First-principles data

Within r²SCAN, a (100)-oriented monoclinic zinc diazide surface (C2, No. 5) (top layer N, then N, N and Zn, from the bulk band edges) is found to have a conduction band minimum below the vacuum level of 4.23 eV. An oxygen-site vacancy in monoclinic KBaYSi2O7 (P21/c, No. 14) (4e site (0.18, 0.7, 0.76)) was studied in DD-RSH-CAM (remark: further charges may be stable), where its (2+/0) transition level above the valence band equals 4.40 eV and its (2+/0) transition level below the conduction band equals 4.24 eV. monoclinic LaBiO2Se (P21/m, No. 11) (for T = 300 K) was studied in r²SCAN, where its median heat-carrier MFP equals 18 nm, its median v_g of heat-carrying phonons equals 2.1 km/s and its median τ of heat-carrying phonons equals 8.5 ps. cubic Ta6NiPt (Pm-3, No. 200) was studied in GGA-PBEsol, where its E_f equals -0.25 eV atom⁻¹. Within r²SCAN, triclinic W2Ni5Ir2 (P-1, No. 2) is found to have a density of states at the Fermi level of 0.80 per eV per atom. Within SCAN+rVV10, platinum-site tin (11-fold site) in trigonal diplatinum silicide (P31m, No. 157) (substituted fraction x = 1/18) (remark: doubtful: it includes the strain energy of another functional's geometry) is found to have a substitution energy E_sub of 2.20 eV. tetragonal YV2Ir2 (I4/mmm, No. 139) was studied in r²SCAN, where its unscreened plasma frequency equals 3.35 eV, its √⟨v_F²⟩ equals 3.91 ×10⁵ m/s, its interconnect figure of merit ρλ equals 18.1 ×10⁻¹⁶ Ω m², its lowest free-carrier plasma energy equals 2.45 eV, its ħω_p (max) equals 3.72 eV and its resistivity–mean free path product along the best axis equals 15.0 ×10⁻¹⁶ Ω m². hexagonal Ti2WB6 (P6/mmm, No. 191) was studied in r²SCAN, where its reflectivity for light of wavelength 450 nm equals 46 %, its reflectivity for light of wavelength 550 nm equals 57 %, its reflectivity for light of wavelength 633 nm equals 62 % and its reflectivity for light of wavelength 650 nm equals 62 %. Within r²SCAN, BaNiPdGe2 (I-4m2) is found to have a width of the energy range where the principal components of Re ε differ in sign of 0.00 eV and an absorptive part ε_2 of the interband dielectric function averaged from 800 to 2500 nm of 18. rhombohedral NbSeSH (R3m, No. 160) ((1+1) SL) was studied in LDA, where its E_f equals -0.99 eV atom⁻¹. trigonal Ta10Ge7 (P-31m, No. 162) was studied in PET-MAD-S 1.6 (machine-learned potential), where its K_0 equals 167 GPa. Within r2SCAN with HSE06 band edges, germanium-site aluminum in CaIrO3-type magnesium metagermanate (Δμ at the growth limit of lowest defect ΔH_f) (remark: further charges may be stable) is found to have a formation energy in the +1 charge state with the Fermi level at the valence band maximum of 1.47 eV, a formation energy in the 0 charge state with the Fermi level at the valence band maximum of 1.22 eV and a formation energy in the -1 charge state with the Fermi level at the valence band maximum of 2.63 eV. Within HSE, Sr2Cu3O5 (Cmmm) is found to have a calculated minimum direct band gap of 3.11 eV. Within r²SCAN, ZrNi2In (P63/mmc) is found to have an E_f of -0.43 eV atom⁻¹. Within GGA-PBEsol, CaLa2Zn (P4/mmm) (+1.6% biaxial strain in the (100) plane, other dimensions held) is found to have a minimum optical phonon frequency ω_min at the Γ point (imaginary modes negative) of 72.38 cm⁻¹. Within r²SCAN, rhombohedral ordered Hg0.5Zn0.5S (R3m, No. 160) is found to have an energy above hull (E_hull) of 53 meV per atom, a cohesive energy of 2.52 eV atom⁻¹, a ρ of 6.06 g cm⁻³ and a heat of formation with spin-orbit effects included of -0.567 eV atom⁻¹. monoclinic LiBi2NbO6 (P21/c, No. 14) was studied in GGA-PBEsol, where its calculated min. direct gap equals 2.349 eV. rock-salt YN (Fm-3m) (-1.5% biaxial strain in the (111) plane) was studied in HSE, where its calculated min. direct gap equals 1.424 eV, its elastic strain energy equals 8.359 meV per atom and its direction-averaged in-plane stress σ_ip (positive for tension) equals -6.280 GPa. When unstrained YN (Fm-3m) is measured, the smallest direct gap is 1.45 eV (powder, optical absorption edge). ZrB12 (Fm-3m) was studied in r²SCAN (remark: without LO-TO splitting), where its highest optical phonon frequency at Γ equals 1104 cm⁻¹. Experiment gives it a highest zone-centre phonon of 1090 cm⁻¹ (single crystal, polarised Raman scattering). Within r²SCAN, tetragonal Sc2InGe2 (P4/mbm, No. 127) is found to have a volume per atom of 19.8 Å³/atom. Within HSE, C on O's site next to P on Si's site in α-quartz SiO2 (P3221) (remark: C_O–P_Si(-1) is lower with its parts further apart; C_O–P_Si(-3) has rearranged away from the named sites; the host may rearrange around C_O–P_Si(-3); C_O–P_Si(-3) may not be converged; at or just beyond a band edge in HSE06) is found to have a (-/3-) transition level above the valence band of 7.87 eV. Within r²SCAN, C14 Laves phase ZrRu2 is found to have a volume per atom of 16.4 Å³/atom. Measurements on it find a volume of 16.23 Å³/atom (diffraction). Within r²SCAN, tetragonal Sc2ZrGa (P4/mmm, No. 123) is found to have a width of the energy range where the principal components of Re ε differ in sign of 0.00 eV and an absorptive part ε_2 of the interband dielectric function averaged from 800 to 2500 nm of 33. monoclinic C2H2KN9 (P21/c, No. 14) was studied in r2SCAN+rVV10, where its band-gap shift per unit pressure equals -88.1 meV/GPa, its calculated dE_g/d ln V equals 1.65 eV, its calculated hydrostatic deformation potential of the lowest direct gap (dE/d ln V) equals 1.56 eV and its hydrostatic bulk modulus equals 18.7 GPa.